First-principles data

Crystal, Space group, System, Method, Remark, Result, experimental value
monoclinic CuPbP2O7, "P21/c, #14", -, r2SCAN shifted to the HSE06 gap, -, RI (long-wavelength limit) 1.78; high-frequency dielectric constant 3.16; index of refraction at 589 nm 1.80; birefringence Δn at long wavelengths 0.051; birefringence Δn at 589 nm 0.061; Abbe number (νd) 41, -
trigonal CuLuS2, "P3m1, #156", "(10-13) slab, top layer a half-occupied layer of Cu, then S", r2SCAN, -, average surface energy 0.66 J m⁻²; mean tensile surface stress τ (in-plane average) 0.4 N/m, -
hexagonal TcBr3 (technetium tribromide), "P63/mcm, #193", -, r2SCAN+rVV10, -, distance to the convex hull 37 meV per atom; cohesion energy 3.27 eV per atom; density ρ 5.06 g/cm³, -
Y3Rh2AuIn3, P-62m, "Cd substituting for In, 5.56% Cd", r2SCAN, -, DOS near EF (about ±0.4 eV) 0.606 states/eV per atom, -
rhombohedral Fe2Mn3, "R-3m, #166", -, r2SCAN, -, formation energy from the elements 0.16 eV per atom, -
Rb2MgH4, I4/mmm, -, PBEsol, -, εs 7.6, -
cubic In4As3Bi, "P-43m, #215", -, revPBE0, -, average volume per atom 31.1 Å^3/atom, -
monoclinic BiScO3 (bismuth scandate), "C2/c, #15", "(111) slab, top layer a half-occupied layer of O, then Bi, from the bulk band edges", r2SCAN, -, valence band maximum below the vacuum level 5.56 eV, -
wurtzite indium arsenide, -, -, r2SCAN with spin–orbit coupling, "The undoped crystal's own electrons and holes change the coefficient by 10 μV/K or more up to 10¹⁸ per cm³ at 300 K, up to 10¹⁹ at 600 K and up to 10¹⁹ at 900 K, and the second set's often at heavier doping and lower temperature too. Those values, of which some even have their sign reversed, hang on the gap, and on giving electrons and holes the same relaxation time. r2SCAN usually makes a gap too narrow. HSE06 gives these bands a gap of 0.36 eV", intrinsic thermopower at 300 K with a scattering rate proportional to the density of states -144 uV/K; intrinsic thermopower at 600 K with a scattering rate proportional to the density of states -71 uV/K; intrinsic thermopower at 900 K with a scattering rate proportional to the density of states -52 uV/K, -
trigonal RuAgRbF6, "P312, #149", -, r2SCAN, -, average volume per atom 19.1 Å^3/atom, -
orthorhombic BiSnPd2, "Pmmn, #59", -, r2SCAN, -, imaginary part of the dielectric constant due to interband transitions at 3 eV 8.2; imaginary part of the dielectric constant due to interband transitions at 5 eV 5.2, -
V3(PO4)2, P4332, -, r2SCAN+U, -, maximum local magnetic moment 2.19 μB; magnetic polarization J 0.00 T; E(lowest non-FM order) − E(FM) -199 meV per magnetic atom, -
cubic TlYLi2, "Fm-3m, #225", -, r2SCAN, -, wavelength of the reflectance dip 580 nm; reflectivity at the dip wavelength 44 %, -
tetragonal LaSi2Al2, "I4/mmm, #139", using the LaGa2Al2 cell parameters, PBEsol, -, intrinsic resistivity at 300 K 30.5 μΩ cm, -
cubic Ti4Fe3CaO12, "Im-3, #204", -, r2SCAN+U, -, μ_Fe 3.42 μB; μ_Ti 0.03 μB; μ_O 0.04 μB, "ordered moment = 3.78 μB (for Fe, 1.5 K, neutron powder diffraction)"
tetragonal ScBa2O3F, "I4mm, #107", "Sc-site vacancy (V(Sc)), at the allowed chemical potentials that minimize its formation energy", r2SCAN with HSE06 band edges, -, E_form (EF at midgap) 1.17 eV, -